Calculated properties

r2SCAN run on GdTaO4 (Cmc21) finished: volume = 13.2 Å3/atom [experiment: GdTaO4 (P2/c): volume 12.61 Å³/atom (diffraction)]
PET-MAD-S 1.6 (machine-learned potential) run on Rb2SiH6 (Fm-3m, No. 225) finished: volume = 14.8 Å3/atom
r2SCAN run on CaIr5Zn7 (Imm2, No. 44) finished: volume = 15.7 Å3/atom
r2SCAN run on BaCaMnS3 (Pnma, No. 62) finished: volume = 24.5 Å3/atom